Simulation summary

Task: estimate the r²SCAN+rVV10 result for AgCSO3F3 (R-3).
Answer: electron mass (in the ab plane) 0.81 m_e and electron mass (along c) 47 m_e

Task: estimate the DFT (r2SCAN) result for SrZnOS (Pnma).
Answer: bulk modulus 66 GPa

Task: estimate the rMS-RPBEl result for Hf2Zr2FeCoNi2 (Amm2) ((1+1) SL).
Answer: density of states within about 0.4 eV of the Fermi level 0.811 states/eV per atom

Task: estimate the DFT (r2SCAN) result for La4Cu4O4SeS3 (P4mm).
Answer: mean phonon frequency (La) 137 cm-1, mean phonon frequency (Cu) 90 cm-1, mean phonon frequency (O) 383 cm-1, mean phonon frequency (Se) 138 cm-1 and mean phonon frequency (S) 216 cm-1

Q: What does DFT (r2SCAN) give for La2Pd2Si (C2/c)?
A: The formation energy is -0.87 eV per atom.

Q: What does mBEEF give for La2Al (Pnma)?
A: The formation energy is -0.32 eV per atom.

Task: estimate the r²SCAN with HSE06 band edges result for N_i in cation-ordered wurtzite Zn3WN4 (remark: further charges may be stable).
Answer: zero phonon line (electron capture at charge +1) 2.42 eV, relaxation energy (electron capture at charge +1) 0.60 eV, emission peak if radiative (electron capture at charge +1) 1.82 eV and emission width at 300 K (electron capture at charge +1) 0.61 eV

Task: estimate the DFT (r2SCAN) result for Fr2MnFe(CN)6 (Fm-3m).
Answer: electron density of states mass 9.2 m_e, effective density of conduction states at 300 K 7e+20 per cm³, distance to the next conduction band of its spin 0.00 eV, distance to the conduction bottom of the other spin 0.88 eV, hole mass 8.1 m_e and hole density of states mass 15 m_e

Task: estimate the DFT (r2SCAN) result for a (10-2)-oriented La6Rh3Au surface (P2_1/m).
Answer: work function 2.66 eV

Task: estimate the DFT (r2SCAN) result for a (131)-oriented Y3CoO6 surface (Cmc2_1) (remark: may be polar).
Answer: surface energy 1.18 J/m²

Task: estimate the hybrid DFT (HSE06) result for BaMg2Si2O7 (C2/c).
Answer: electronic permittivity 2.68, refractive index 1.64, birefringence 0.018, reflectance below the gap 0.058 and electronic polarisability 13.5 Å³ per formula unit

Task: estimate the HLE17 result for 4Hc-TaSe2 ((0001) in-plane biaxial strain of -0.5%).
Answer: density of states within about 0.4 eV of the Fermi level 0.703 states/eV per atom

Q: What does DFT (r2SCAN) give for Zr3Pt3Ge2C (I-4m2)?
A: The lowest optical phonon at the zone centre (negative if imaginary) is 57.93 cm⁻¹.

Task: estimate the DFT (r2SCAN) result for Zn2Be3Si5N10 (Pc).
Answer: bulk modulus 224 GPa

Q: What does DFT (r2SCAN) give for the (01-12) surface of Cs4Dy3BiSe2S6 (R-3m)?
A: The surface energy is 0.31 J/m².

Q: What does DFT-PBEsol give for MgAuP (P6_3/mmc)?
A: The density of states within about 0.2 eV of the Fermi level is 0.203 states/eV per atom.

Q: What does DFT (r2SCAN) give for HfRuIrZn (F-43m)?
A: The formation energy is -0.61 eV per atom.

Q: What does r²SCAN+SOC give for Br substituting for Se in Ti3NSe (Cmcm) (1 in 6)?
A: The density of states within about 0.4 eV of the Fermi level is 0.607 states/eV per atom.

Q: What does DFT (r2SCAN) give for the (11-2) surface of CaSi(PO4)2 (C2/m) (ending in O over O, from the bulk band edges)?
A: The surface electron affinity is 1.75 eV.

Task: estimate the DFT (r2SCAN) result for Sc2Ti2O7 (C2/m).
Answer: bulk modulus 147 GPa

Q: What does DFT (r2SCAN) give for AgRhO3 (R-3)?
A: The plasma frequency is 1.28 eV, the rms Fermi velocity is 1.16 ×10⁵ m/s, the resistivity times mean free path is 38.3 ×10⁻¹⁶ Ω m², the lowest plasma frequency is 0.97 eV, the highest plasma frequency is 1.41 eV and the resistivity times mean free path along best axis is 32.7 ×10⁻¹⁶ Ω m².

Task: estimate the r²SCAN+rVV10 result for La5BiSb4 (R-3m).
Answer: states at the Fermi level 0.076 per eV per atom

Task: estimate the DFT-PBEsol result for InAl4As4P (R3m).
Answer: lowest optical phonon at the zone centre (negative if imaginary) 39.48 cm⁻¹

Q: What does r²SCAN+rVV10 give for C32H28Cu2N4O12 (P-1)?
A: The nearest neighbours (H–O) is 1.00 Å, the nearest neighbours (H–C) is 1.08 Å, the nearest neighbours (C–O) is 1.24 Å, the nearest neighbours (N–C) is 1.34 Å, the nearest neighbours (C–C) is 1.38 Å and the nearest neighbours (Cu–O) is 1.96 Å.

Task: estimate the revTPSS result for Pb3(B3O7)(NO3) (Pnma).
Answer: lattice constant a 10.466 Å, lattice constant b 8.096 Å and lattice constant c 11.123 Å
In experiments on it, a = 10.348, b = 7.891, c = 11.212 Å (293 K, diffraction, on the paper's own axes).

Q: What does DFT (r2SCAN) give for Sr2Zn4InGa3 (P-4m2)?
A: The interband ε2 (0.5 eV) is 39, the interband ε2 (0.75 eV) is 27, the interband ε2 (1 eV) is 16, the interband ε2 (1.25 eV) is 17, the interband ε2 (1.5 eV) is 19 and the interband ε2 (2 eV) is 15.

Q: What does DFT (r2SCAN) give for Cu3PSe4 (I-42m)?
A: The energy above hull is 0.0 meV/atom, the cohesive energy is 3.35 eV/atom and the density is 5.46 g/cm³.

Q: What does DFT (r2SCAN) give for Ba2RhPt3Ga4 (P-4m2)?
A: The permittivity at 633 nm (ε1) is -7.4 and the permittivity at 633 nm (ε2) is 15.

Task: estimate the DFT (r2SCAN) result for Ca3LaSn12 (P4/mmm).
Answer: width of hyperbolic range 0.00 eV and mean interband ε2 from 800 to 2500 nm 80

Q: What does OFR2 give for Re substituting for Mn in Ca3Mn2O7 (Cmc21) (1 in 8) (remark: not the ground state; doubtful: it includes the strain energy of another functional's geometry)?
A: The substitution energy is 1.77 eV.

Q: What does r²SCAN+rVV10 give for Ca2BiSb2 (Immm)?
A: The formation energy is -0.83 eV per atom.

Task: estimate the hybrid DFT (HSE06) result for Ba3CrO6 (C2/m).
Answer: computed band gap 1.64 eV